Simulation summary

Experiment gives Sr2MnO3Cl (P4/nmm) a volume of 15.54 Å³/atom (diffraction). According to r2SCAN, Sr$_{2}$MnO$_{3}$Cl (P4/nmm, no. 129) has a volume per atom of 15.7 Å³/atom.

In experiments on unstrained HfIr3 (Pm-3m), the volume is 15.13 Å³/atom (diffraction). At the r2SCAN level, HfIr3 (Pm-3m) (-1.2% biaxial strain in the (001) plane) shows a volume per atom of 15.1 Å³/atom.

When Mg(OH)2 (P-3m1) is measured, the volume is 8.15 Å³/atom (diffraction). At the rVV10 level, Mg(OH)$_{2}$ (Fdd2, no. 43) shows a volume per atom of 7.6 Å³/atom.

At the GFN1-xTB (tight binding) level, In$_{2}$GaAlN$_{4}$ (P3m1, no. 156) (uniaxial [0001] strain of +1.2%) shows a volume per atom of 15.0 Å³/atom.

According to r2SCAN+rVV10, TaCo$_{2}$Si$_{2}$ (I4/mmm, no. 139) has a volume per atom of 12.4 Å³/atom.

According to r2SCAN+rVV10, Na$_{2}$PbF$_{6}$ (R$\bar{3}$, no. 148) has a volume per atom of 14.4 Å³/atom.

In experiments on HfCo2 (Fd-3m), the volume is 13.68 Å³/atom (diffraction). At the r2SCAN level, C15 HfCo$_{2}$ (Fd$\bar{3}$m, no. 227) shows a volume per atom of 13.6 Å³/atom.

As measured, unstrained CdSe (P63mc) has a volume of 28.05 Å³/atom (diffraction). At the Stillinger-Weber (force field) level, wurtzite CdSe (P63mc) (-1% biaxial strain in the (0001) plane) shows a volume per atom of 27.3 Å³/atom.

At the LDA level, Hf$_{3}$BPb (Pm$\bar{3}$m, no. 221) shows a volume per atom of 18.4 Å³/atom.

At the r2SCAN level, Ti$_{2}$MoTc (Fm$\bar{3}$m, no. 225) shows a volume per atom of 15.2 Å³/atom.

When CdS (F-43m) is measured, the volume is 24.81 Å³/atom (diffraction). At the PBEsol level, zinc-blende CdS shows a volume per atom of 24.7 Å³/atom.

At the LDA level, HfNb$_{5}$N$_{6}$ (C2/m, no. 12) (uniaxial [100] strain of -3.6%) shows a volume per atom of 10.4 Å³/atom.

As measured, AuOCl (R-3) has a volume of 18.98 Å³/atom (diffraction). According to PBE, AuOCl (R$\bar{3}$, no. 148) has a volume per atom of 20.3 Å³/atom.

At the PET-MAD-S 1.6 (machine-learned potential) level, AlBN$_{2}$ (P$\bar{4}$m2, no. 115) ((001) plane strained biaxially by +3%) shows a volume per atom of 8.4 Å³/atom.

According to r2SCAN, Ta2NiH (Cc) has a volume per atom of 12.1 Å³/atom.

At the r2SCAN level, TaWSi4 (P6422) shows a volume per atom of 13.8 Å³/atom.

At the r2SCAN level, LiCu$_{2}$Sn (P6$_{3}$/mmc, no. 194) shows a volume per atom of 15.0 Å³/atom.

As measured, YbPd (Pm-3m) has a volume of 20.35 Å³/atom (diffraction). According to r2SCAN+rVV10, CsCl-type YbPd has a volume per atom of 20.4 Å³/atom.

According to r2SCAN, WOsB (Ima2) has a volume per atom of 11.7 Å³/atom.

At the r2SCAN level, SmAgAs$_{2}$ (P4/nmm, no. 129) shows a volume per atom of 21.2 Å³/atom.

At the r2SCAN level, AgYS$_{2}$ (Fd$\bar{3}$m, no. 227) shows a volume per atom of 21.7 Å³/atom.

At the r2SCAN level, BaAlSi (P6$_{3}$/mmc, no. 194) shows a volume per atom of 27.8 Å³/atom.

At the LDA level, SrPb$_{2}$(PF$_{6}$)F$_{5}$ (P1, no. 1) shows a volume per atom of 15.1 Å³/atom.

According to PBEsol, WMo (P4/nmm, no. 129) has a volume per atom of 15.5 Å³/atom.